1. C6F4I2 (space group P21/c), -1% biaxial strain in the (001) plane: HSE06+D3 lattice constant a 8.064 Å, lattice constant b 5.998 Å, lattice constant c 9.412 Å, density 2.982 g/cm³, mean distance to the nearest neighbour 1.466 Å, shortest distance from F to its first shell of neighbours 1.336 Å [measured: C6F4I2 (P21/c): a = 6.219, b = 11.617, c = 5.788 Å (180 K, X-ray diffraction, on the paper's own axes)]
2. TaHf2VSi4 (space group Pmmm, No. 47), at 12 GPa: DFT-r2SCAN lattice constant a 3.578 Å, lattice constant b 4.406 Å, lattice constant c 7.437 Å, density 9.931 g/cm³, mean distance to the nearest neighbour 2.546 Å